DFT results

Compound & Space group & System & measured & Theory & Remark & Result \\
\hline
PtNi7 & P-6m2 & - & - & PBEsol+DMFT & - & electronic heat capacity coefficient γ 137.12 mJ/(mol K²) \\
Co3Cu & I4/mmm & - & - & PBEsol+DMFT & - & electronic heat capacity coefficient γ 100.72 mJ/(mol K²) \\
SrNiGaGe2 & I-4m2 & - & - & r2SCAN meta-GGA & - & energy above hull 95 meV/atom; cohesive energy 3.83 eV/atom; states at Fermi level 0.31 per eV per atom; unenhanced Sommerfeld coefficient 3.65 mJ/(mol K²); density 6.37 g/cm³ \\
ZrCo3B2 & P6/mmm & - & - & r2SCAN meta-GGA & - & energy above hull 57 meV/atom; cohesive energy 5.85 eV/atom; states at Fermi level 0.49 per eV per atom; unenhanced Sommerfeld coefficient 6.90 mJ/(mol K²); density 7.90 g/cm³ \\
vanadium monoselenide (VSe) & P63/mmc & - & volume = 16.59 Å³/atom (diffraction) & r2SCAN meta-GGA & - & volume at 300 K 18.63 Å³/atom; density at 300 K 5.79 g/cm³; static bulk modulus 83 GPa; bulk modulus at 0 K 82 GPa; bulk modulus at 300 K 80 GPa; heat capacity at constant pressure at 300 K 47.4 J/(mol K) \\
PdCu5Au4 & P4/mmm & - & - & r2SCAN meta-GGA & - & energy above hull 17 meV/atom; cohesive energy 3.80 eV/atom; states at Fermi level 0.27 per eV per atom; unenhanced Sommerfeld coefficient 6.4 mJ/(mol K²); density 14.12 g/cm³; formation energy with spin-orbit coupling -0.086 eV/atom \\
CePuMg2Hg4 & R-3m & - & - & r2SCAN meta-GGA & - & energy above hull 0.0 meV/atom; cohesive energy 2.00 eV/atom; states at Fermi level 0.67 per eV per atom; unenhanced Sommerfeld coefficient 12.56 mJ/(mol K²); density 10.61 g/cm³; formation energy with spin-orbit coupling -0.480 eV/atom \\
V2WGe2Si4 & C222 & - & - & PBEsol+DMFT & - & electronic heat capacity coefficient γ 11.169 mJ/(mol K²) \\
Ca3Ag2Al9 & Immm & - & - & r2SCAN meta-GGA & - & energy above hull 22 meV/atom; cohesive energy 3.44 eV/atom; states at Fermi level 0.20 per eV per atom; unenhanced Sommerfeld coefficient 6.6 mJ/(mol K²); density 3.43 g/cm³ \\
Sc2Pd8P & Immm & - & - & r2SCAN meta-GGA & - & energy above hull 84 meV/atom; cohesive energy 4.76 eV/atom; states at Fermi level 0.35 per eV per atom; unenhanced Sommerfeld coefficient 9.0 mJ/(mol K²); density 9.35 g/cm³ \\
Ca2MgAg3Ga4 & P-4m2 & - & - & r2SCAN meta-GGA & - & energy above hull 113 meV/atom; cohesive energy 2.88 eV/atom; states at Fermi level 0.46 per eV per atom; unenhanced Sommerfeld coefficient 10.9 mJ/(mol K²); density 5.64 g/cm³ \\
Nb10FeCo & I4/mmm & - & - & PBEsol+DMFT & - & electronic heat capacity coefficient γ 35.86 mJ/(mol K²) \\
PtSi & P4/nmm & - & - & r2SCAN meta-GGA & - & entropy at 298.15 K 61.66 J/(mol K) \\
Y2PtCuGa4 & Amm2 & - & - & r2SCAN meta-GGA & - & energy above hull 17 meV/atom; cohesive energy 4.44 eV/atom; states at Fermi level 0.27 per eV per atom; unenhanced Sommerfeld coefficient 5.04 mJ/(mol K²); density 8.29 g/cm³; formation energy with spin-orbit coupling -0.789 eV/atom \\
Y2Au6Al3 & R-3c & - & - & r2SCAN meta-GGA & - & energy above hull 0.0 meV/atom; cohesive energy 4.33 eV/atom; states at Fermi level 0.40 per eV per atom; unenhanced Sommerfeld coefficient 10.4 mJ/(mol K²); density 11.35 g/cm³; formation energy with spin-orbit coupling -0.764 eV/atom \\
glassy Hf0.58La0.23Ta0.19O1.98 & - & - & - & r2SCAN+rVV10 & a learned potential made the glass & vibrational entropy at 300 K 2.59 k_B per atom; zero-point energy 65.1 meV/atom \\
La2CeAlBr3 & P4/mmm & - & - & r2SCAN+rVV10 & - & energy above hull 21 meV/atom; cohesive energy 4.46 eV/atom; states at Fermi level 0.33 per eV per atom; unenhanced Sommerfeld coefficient 5.46 mJ/(mol K²); density 4.94 g/cm³ \\
LaBiS & P4/nmm & - & - & r2SCAN+rVV10 & - & energy above hull 0.0 meV/atom; cohesive energy 5.02 eV/atom; states at Fermi level 0.11 per eV per atom; unenhanced Sommerfeld coefficient 0.78 mJ/(mol K²); density 7.59 g/cm³; formation energy with spin-orbit coupling -1.723 eV/atom \\
Y5Sc4In4 & I4/m & - & - & r2SCAN meta-GGA & - & energy above hull 38 meV/atom; cohesive energy 3.98 eV/atom; states at Fermi level 0.71 per eV per atom; unenhanced Sommerfeld coefficient 21.7 mJ/(mol K²); density 5.04 g/cm³ \\
Ni3PtZn4 & P4/mmm & - & - & r2SCAN, harmonic, at constant volume & - & harmonic heat capacity at 298 K by r2SCAN 188.0 J/(mol K) \\
K2FeC4O4 & Fddd & - & - & r2SCAN meta-GGA & - & isochoric heat capacity (50 K) 72 J/(mol K); isochoric heat capacity (100 K) 119 J/(mol K); isochoric heat capacity (200 K) 166 J/(mol K); isochoric heat capacity (298 K) 195 J/(mol K); isochoric heat capacity (600 K) 234 J/(mol K); isochoric heat capacity (1000 K) 255 J/(mol K) \\
CaRh2GeSi & P4/nmm & - & - & r2SCAN meta-GGA & - & energy above hull 73 meV/atom; cohesive energy 5.19 eV/atom; states at Fermi level 0.40 per eV per atom; unenhanced Sommerfeld coefficient 4.70 mJ/(mol K²); density 6.72 g/cm³ \\
GaAlS3 & R3c & - & - & DFT (PBEsol) & - & lowest optical phonon at the zone centre (negative if imaginary) 106.6 cm⁻¹; mean electronic relative permittivity 8.891; mean linear thermal expansion coefficient at 300 K 9.451 10⁻⁶/K; mean Grüneisen parameter at 300 K 1.342; heat capacity at constant pressure at 300 K 111.45 J/(mol K); entropy at 298.15 K 125.40 J/(mol K) \\
Nb4Zn & Fmmm & - & - & PBEsol+DMFT & - & electronic heat capacity coefficient γ 11.450 mJ/(mol K²) \\
BaRh2Sb2 & I4/mmm & - & - & PBEsol+DMFT & - & electronic heat capacity coefficient γ 9.470 mJ/(mol K²) \\
MoMnAs & - & (110) film, about 8 Å thick (on the ordered crystal's own axes), with Ti for the outermost Mn & - & PBEsol+DMFT & - & electronic heat capacity coefficient γ 4.686 mJ/(mol K²) \\
GdZnSi & P-6m2 & - & - & a learned potential, harmonic, on a structure that the potential relaxed and DFT didn't & - & ratio of the lowest phonon gap's upper edge to its lower (1 if there is no gap) by a learned potential 1.52; zero-point energy by a learned potential 33.4 meV per atom; vibrational entropy at 298 K by a learned potential 99.9 J/(mol K) \\
BaPdScTe3 & P21/m & - & - & r2SCAN+rVV10 & - & energy above hull 58 meV/atom; cohesive energy 4.42 eV/atom; states at Fermi level 0.31 per eV per atom; unenhanced Sommerfeld coefficient 4.44 mJ/(mol K²); density 6.11 g/cm³; formation energy with spin-orbit coupling -1.351 eV/atom \\
PrAgSn & P63mc & - & - & r2SCAN meta-GGA & 4f levels left out & energy above hull 0.0 meV/atom; states at Fermi level 0.13 per eV per atom; unenhanced Sommerfeld coefficient 0.93 mJ/(mol K²); density 7.87 g/cm³; formation energy with spin-orbit coupling -0.690 eV/atom \\
NpCo2B6 & Immm & - & - & r2SCAN meta-GGA & - & energy above hull 0.0 meV/atom; cohesive energy 6.14 eV/atom; states at Fermi level 0.23 per eV per atom; unenhanced Sommerfeld coefficient 4.86 mJ/(mol K²); density 8.83 g/cm³; formation energy with spin-orbit coupling -0.467 eV/atom \\
bcc Fe & Im-3m & - & heat capacity = 25.1 J/(mol K) (298.15 K, evaluated compilation) & r2SCAN, harmonic, at constant volume & - & harmonic heat capacity at 298 K by r2SCAN 22.7 J/(mol K) \\
Ni6Ge5 & C2/m & - & - & r2SCAN meta-GGA & - & energy above hull 69 meV/atom; cohesive energy 4.50 eV/atom; states at Fermi level 0.29 per eV per atom; unenhanced Sommerfeld coefficient 7.6 mJ/(mol K²); density 8.55 g/cm³ \\